Ti2NiAu (P4mm) / SevenNet-0 (machine-learned potential) / V/N 15.3 Å^3/atom
Cu2InGaSe4 (I-4, No. 82) / GAM / V/N 25.6 Å^3/atom
Zr7O8N4 (P-1, No. 2) / r2SCAN / V/N 12.3 Å^3/atom
Ba3SrO4 (Cmmm, No. 65) / rigid-ion Morse (force field) / V/N 19.8 Å^3/atom
Mo4SSe3Te4 (Cm, No. 8), at p = 6 GPa / rev-vdW-DF2 / V/N 20.5 Å^3/atom
Ti2Hf3CN4 (P-6m2) / PET-OMat-S (machine-learned potential) / V/N 11.4 Å^3/atom
Li14P2N6O3 (P-3, No. 147), +2.4% (0001) biaxial strain / PBEsol / V/N 9.1 Å^3/atom
AgHI2 (Pccm, No. 49) / r²SCAN+rVV10 / V/N 29.9 Å^3/atom
NaBaIr (R-3m) / r2SCAN / V/N 39.8 Å^3/atom
HfTiSi2O8 (C222, No. 21) / PET-MAD-S 1.6+D3(BJ) (machine-learned potential) / V/N 10.6 Å^3/atom
TiRhCoCu (F-43m, No. 216) / LDA / V/N 12.2 Å^3/atom
Sr8ZnBi5 (I-4, No. 82) / r²SCAN+rVV10 / V/N 36.8 Å^3/atom
InAlSe2 (C2/c, No. 15) / PET-OMat-S (machine-learned potential) / V/N 28.7 Å^3/atom
VO (C2/m, No. 12) / r²SCAN+U / V/N 10.0 Å^3/atom [expt.: VO (Fm-3m): volume = 8.57 Å³/atom (diffraction)]
BeZnSeTe (Ima2) / PET-OMAD-S (machine-learned potential) / V/N 22.2 Å^3/atom
half-Heusler TiPtSn / HSE06 / V/N 19.5 Å^3/atom [expt.: volume = 19.48 Å³/atom (diffraction)]
Be3CdSe2Te2 (C2, No. 5) / SevenNet-0 (machine-learned potential) / V/N 22.7 Å^3/atom
HgInPS (R3m, No. 160) / HSE06 / V/N 25.8 Å^3/atom
Sc3Se2S (Immm, No. 71), uniaxial strain ε = +2% along [001] / r2SCAN / V/N 19.7 Å^3/atom
Co6AlGe (P4/mmm, No. 123) / r2SCAN / V/N 11.6 Å^3/atom
Tl(NH3)2Cl (C2/c) / r²SCAN+rVV10 / V/N 12.3 Å^3/atom
C20H24N2 (P-1, No. 2) / r²SCAN+rVV10 / V/N 8.7 Å^3/atom [expt.: volume = 9.43 Å³/atom (293 K, diffraction)]
Rh8ZnGeSi2 (Pm, No. 6) / r2SCAN / V/N 13.4 Å^3/atom
Mn3Co4Ge (P4/mmm, No. 123) / r2SCAN / V/N 11.6 Å^3/atom